DFT results

When Ba2IrNSe (P4/mmm) is calculated with r²SCAN+rVV10, the interband ε2 (0.5 eV) is 0.00, the interband ε2 (0.75 eV) is 0.00, the interband ε2 (1 eV) is 0.17, the interband ε2 (1.25 eV) is 1.3, the interband ε2 (1.5 eV) is 2.6 and the interband ε2 (2 eV) is 3.7.

When GeS0.25Se0.75 (alloy, Pnma) is measured, the band gap is 1.27 eV (nanostructure, diffuse reflectance). We ran GW (G0W0 from r²SCAN) on Ge4Se3S (P-1) and found that its calculated band gap is 1.61 eV.

When Mg4Au3 (R-3m) is calculated with r2SCAN meta-GGA, the unscreened plasma energy of free electrons is 5.73 eV, the least unscreened plasma energy over polarisations is 4.61 eV, the lowest plasmon is 8.44 eV, the plasmonic quality −ε1/ε2 at 633 nm is 0.84, the sunlight absorbed by an opaque piece is 25 % and the daylight through a 10 nm film is 21 %.

When InSbS3 (P21/m) is calculated with Boltzmann equation in r²SCAN+rVV10, the share of the lattice thermal conductivity that is tunnelling between modes at 300 K by the Boltzmann equation in r2SCAN is 28.58 %, the ratio of the best direction's lattice thermal conductivity to the worst's at 300 K by the Boltzmann equation in r2SCAN is 2.08, the lattice thermal conductivity in its worst direction at 300 K by the Boltzmann equation in r2SCAN is 0.80 W/(m K), the mean width of the phonons, as a share of their frequency, at 300 K by the Boltzmann equation in r2SCAN is 7.15 % and the mean lattice thermal conductivity at 300 K by the Boltzmann equation in r2SCAN is 1.29 W/(m K).